First-principles data

| Compound | Symmetry | System | observed | Functional | Remark | Result |
|---|---|---|---|---|---|---|
| L10 AlTi | - | under biaxial strain of -3% in the (001) plane | - | PET-OMAD-S (machine-learned potential) | - | lowest q = 0 optical phonon frequency ν_opt (minus sign if imaginary) 266.9 cm^-1 |
| CaNiPI | R3m | sheet, 3 layers | - | PBE+D3(BJ) | - | cleavage energy Ecl 0.40 J/m² |
| In₂Mg₂Sr | I4/mmm, #139 | - | - | DFT (PBEsol) | - | formation energy per atom -0.31 eV/atom |
| Sn₂Mn₄La | P4/nmm, #129 | - | - | DFT (r2SCAN) | - | calculated band gap 0.00 eV |
| AlAg₄PdO₂ | P3̄m1, #164 | - | - | DFT (r2SCAN) | - | volume per atom 13.8 Å³ per atom |
| RbYTe₂O₆ | P2₁/c, #14 | - | - | DFT (r2SCAN) | - | net spin moment 0.00 μB/atom |
| rock-salt NaF | Fm-3m | at 1.5 GPa | NaF (Fm-3m) at ambient pressure: band gap = 11.5 eV | HSE06@PBE | - | calculated minimum direct energy gap 8.682 eV |
| zinc-blende GaN | - | (1 1 0)-oriented surface, 7.9 Å thick layer | - | PBEsol+D3(BJ) | doubtful: it includes the strain energy of another functional's geometry | surface energy γ 2.49 J/m² |
| MoNiO₃ | R3c, #161 | - | - | r2SCAN+U | - | formation energy per atom -1.64 eV/atom |
| cubic Laves phase BiAu₂ | - | P = 2 GPa | BiAu2 (cubic Laves phase, Fd-3m) at ambient pressure: Debye temperature = 153 K (single crystal, calorimetric, low-temperature heat capacity) | DFT (PBEsol) | - | νH 0.391; vL (polycrystal) 3.289 km s⁻¹; transverse wave speed cT in a polycrystalline solid 1.391 km s⁻¹; θD^el 171.0 K |
| Si₇C₆Ge | R3m, #160 | P = 8 GPa | - | GFN1-xTB (tight binding) | doubtful: the k-mesh, or the interpolation on it, may be too coarse | N(E) within ~0.4 eV of EF 0.063 states/eV per atom |
| PbBe₂Au₂ | I4/mmm, #139 | - | - | DFT (r2SCAN) | - | ρ 11.95 g/cm³; cohesive energy Ec 3.50 eV/atom; total density of states (TDOS) at EF 0.27 per eV per atom |
| Ti₂HfS₆ | R3̄, #148 | - | - | DFT (r2SCAN) | - | volume per atom 21.3 Å³ per atom |
| wurtzite BeO | P63mc | - | volume = 6.90 Å³/atom (diffraction) | r2SCAN, at 300 K with vibrations | - | V(300 K) from r2SCAN with phonon contributions 6.96 Å³ per atom |
| D022 TiAl3 | I4/mmm | -0.8% uniaxial strain along [001] | - | EAM (force field) | doubtful: it relaxed to a cell whose proportions differ from the given one's by over 8% | lowest q = 0 optical phonon frequency ν_opt (minus sign if imaginary) 227.7 cm^-1 |
| ZnFeRbAs₂ | Cmme, #67 | - | - | r2SCAN+rVV10 | - | formation energy per atom -0.45 eV/atom |
| HgCdS₂ | P3m1, #156 | uniaxial [0001] strain of +2% | - | DFT (PBE) | - | strain-induced change in total energy 2.022 meV/atom; tension-positive uniaxial stress 1.282 GPa |
| β-ZrNCl | - | ultrathin sheet, 1L nanosheet | - | PET-MAD-S 1.6+D3(BJ) (machine-learned potential) | - | cleavage energy Ecl 0.26 J/m² |
| Fe2ClF5 | Imm2 | - | - | r2SCAN+rVV10 | - | volume per atom 13.8 Å³ per atom |
| In₂ZnTe₂O₁₀ | P4₂/mnm, #136 | - | - | DFT (r2SCAN) | - | net spin moment 0.00 μB/atom |
| Ba2Zn2I | R-3m | - | - | r2SCAN+rVV10 | - | net spin moment 0.00 μB/atom |
| UHg₂O₄ | P2/m, #10 | - | - | r2SCAN+rVV10 | - | modulus of elasticity in shear 23 GPa; elastic modulus 59 GPa |
| Al₅Ga₃ | Cmmm, #65 | - | - | DFT (r2SCAN) | - | average interband ε2 from 800 to 2500 nm 53.2; ⟨σ_abs⟩/V over the 700–1350 nm band for a small sphere in H₂O 0.7 μm² per μm³; ⟨σ_abs⟩/V over the 400–700 nm band for a small sphere in H₂O 1.9 μm² per μm³ |
| AuCsO₂ | Cmcm, #63 | - | - | hybrid DFT (HSE06) | - | electronic dielectric constant 3.17; lowest optical phonon frequency at Γ 41 cm^-1; max. Gamma-point phonon frequency (incl. LO/TO splitting) 681 cm^-1 |